Ga3AlP4 (P-1), neutral P interstitial, 32-atom cell; PBEsol+D3 (remark: doubtful); M_tot per cell: 0.269 μB; largest single-site spin moment (m_max): 0.045 μB
TlSbF4 (C2), -2% biaxial strain in the (001) plane; PBEsol (remark: doubtful: it relaxed to a cell whose proportions differ from the given one's by over 8%); lowest optical phonon frequency at Γ (imaginary shown as negative): 40.44 cm^-1
CsY2TlSe4 (P-6m2); rVV10+SOC; lowest optical phonon frequency at Γ (imaginary shown as negative): 36.56 cm^-1
MgCd2ZnTe4 (I-4), (110) surface, ending in CdZnTe2 over Te, from the bulk band edges; r2SCAN+rVV10; surface IP: 5.7 eV
In(101)–corundum-type Ga2O3(0001) interface; r2SCAN+rVV10 (remark: this method failed a lab check: a work of adhesion's change between two substrates); reversible work per unit area to separate the interface into two free surfaces: 0.94 J m-2; work of adhesion Wad (at most 2γ_metal): 0.94 J m-2; contact angle θ: 34 degrees
In3Al2N2P3 (R3m), (11-20) surface, 5.7 Å film; r2SCAN; calculated energy gap: 1.0 eV
Cd3B2O6 (P-1), neutral B vacancy (site 1 of 2), 44-atom cell; DD-r2SCANH; calculated largest Eg near the Fermi energy: 4.181 eV; calculated energy gap between occupied and unoccupied states: 4.181 eV; M_tot per cell: 1 μB; largest single-site spin moment (m_max): 0.420 μB
Sr3Hf2ZrAs6 (C2/m); r2SCAN; nearest-neighbour Hf–As distance: 2.75 Å; nearest-neighbour Zr–As distance: 2.77 Å; nearest-neighbour Sr–As distance: 3.08 Å
CaPd4Zn2In (R-3m); r2SCAN; V/N: 16 Å³ per atom
K3AlGa2O6 (C2/m); PBEsol; theoretical density: 4.476 g/cm3; avg. NN distance rNN: 2.143 Å; unit-cell parameter a: 5.224 Å; unit-cell parameter b: 9.049 Å; unit-cell parameter c: 6.210 Å; interaxial angle β in the conventional cell: 106.3 degrees
Sc2Fe3Si (P63/mmc); PBEsol (remark: the magnetic order is undecided); magnetic moment per atom: 0.0 Bohr magnetons per atom
Y4SnTe4 (C2/m), electrons; r2SCAN + spin-orbit coupling (remark: The undoped crystal's own electrons and holes change the coefficient by 10 μV/K or more up to 10²⁰ per cm³ at 300 K, up to 10²⁰ at 600 K and up to 10²⁰ at 900 K, and the second set's often at heavier doping and lower temperature too. Those values hang on the overlap, and on giving electrons and holes the same relaxation time. r2SCAN can close a real gap. HSE06 gives these bands no gap); thermoelectric power at room temperature and a carrier density of 1e+18 cm⁻³: -33 μV K⁻¹; thermoelectric power at room temperature and a carrier density of 1e+19 cm⁻³: -34 μV K⁻¹; thermoelectric power at room temperature and a carrier density of 1e+20 cm⁻³: -38 μV K⁻¹; thermoelectric power at room temperature and a carrier density of 1e+21 cm⁻³: -24 μV K⁻¹
ScBiSe3 (P21/m); HSE06; ΔEf: -1.2 eV atom⁻¹
BaNpTaO6 (P-31c); r2SCAN; magnetic moment per atom: 0.2 Bohr magnetons per atom
CsBr, (10-10) film, about 13 Å thick, with Rb for the outermost Cs; HSE06; calculated energy gap: 5.0 eV
zinc telluride (P63mc), Li substituting for Zn (LiZn), site 2b at 1/3 2/3 0.38, in the growth that favours it most; r2SCAN+rVV10 with HSE06 band edges; defect formation energy with EF halfway between the VBM and CBM: -0.21 eV
Ti8CN7 (Fm-3m); r2SCAN; elastic stiffness constant C11: 601 GPa; elastic stiffness constant C12: 139 GPa; elastic stiffness constant C44: 185 GPa
HSCl7 (P-1); r2SCAN+rVV10; CBM effective mass: 1.20 mₑ
lanthanum oxysulfide (P63/mmc); r2SCAN shifted to the HSE06 gap; static refractive index n(0): 2.16; optical dielectric constant: 4.65; n(589 nm): 2.22; birefringence Δn at long wavelengths: 0.032; double refraction for 589 nm light: 0.035; Abbe value: 26 [expt.: La2O2S (P-3m1): refractive index 2.21, electronic permittivity 4.67]
Fe6AlSi (Cmmm); r2SCAN; occupation n_3d per Fe atom: 6.8; DOS-weighted average of E − EF over occupied Fe 3d states: -2.84 eV; occupation n_3p per Al atom: 2.6; DOS-weighted average of E − EF over occupied Al 3p states: -4.05 eV; occupation n_3p per Si atom: 3.2; DOS-weighted average of E − EF over occupied Si 3p states: -4.72 eV
MnSiF6·6H2O (P-3); r2SCAN+U+rVV10; magnetic moment per atom: 0.2 Bohr magnetons per atom
CrCu3 (Pm-3m); r2SCAN; magnetic moment per atom: 0.0 Bohr magnetons per atom
Mg2SnSiP4 (I-4), Al on Sn's site, in the growth that favours it most; r2SCAN with HSE06 band edges (remark: further charges may be stable); defect formation energy of the +1 charge state for EF at the valence band edge: 1.66 eV; defect formation energy of the 0 charge state for EF at the valence band edge: 1.43 eV; defect formation energy of the -1 charge state for EF at the valence band edge: 1.70 eV
CuPdS2 (Pmna); r2SCAN; modulus of elasticity in shear: 15.1 GPa; Young's modulus of elasticity: 42.9 GPa; lateral contraction ratio ν: 0.43; theoretical density: 5.30 g/cm3; bulk modulus: 88.5 GPa; Ranganathan–Ostoja-Starzewski anisotropy index: 12
LiAuCm4O8 (Cmmm); r2SCAN; CBM effective mass: 1.40 mₑ
KBaSiO3(OH) (P21); r2SCAN shifted to the HSE06 gap; absorption threshold for vertical transitions at α = 1 μm⁻¹: 6.51 eV; calculated blueshift of the absorption onset from the bandgap: 0.82 eV; absorption threshold for vertical transitions at α = 10 μm⁻¹: 7.21 eV; linear absorption coefficient (direct transitions, 589 nm): 0.00 per μm; ideal PCE at 0.5 μm absorber thickness (direct transitions only): 0.0 %
LiO2I (P42/ncm); rev-vdW-DF2; lowest optical phonon frequency at Γ (imaginary shown as negative): 72.37 cm^-1
Sc2VInC (P4/mmm); r2SCAN + spin-orbit coupling; orbital moment per V atom (M ∥ c): -0.025 μB; orbital moment μL of V for spins parallel to the a axis: -0.025 μB
Ta2O3F3 (I213); r2SCAN; maximum local magnetic moment: 0.20 μB; μ0M: 0.09 T; absolute DOS spin polarization at EF: 55 %; ferromagnetic stabilization energy relative to the lowest competing magnetic order: 9 meV per magnetic atom
Cs2Hg2SnBr4 (I4/mmm); r2SCAN+rVV10; solar absorptance at zero transmittance: 66 %; luminous transmittance T_lum for a 10 nm thin film: 81 %; spectral width of the hyperbolic regime: 1.41 eV; interband ε2 averaged over 800–2500 nm: 7.4
Li6ZnGe2 (C2/m); HSE06; calculated energy gap: 0.0 eV
Co3(N2H4)2(N3)6 (P21/c); r2SCAN; E_hull: 368 meV/atom; cohesive energy of the solid: 3.94 eV atom⁻¹; theoretical density: 2.30 g/cm3